| Element | First electron affinity (kJ/mol) |
|---|---|
| xenon | unbound |
| cesium | 46 |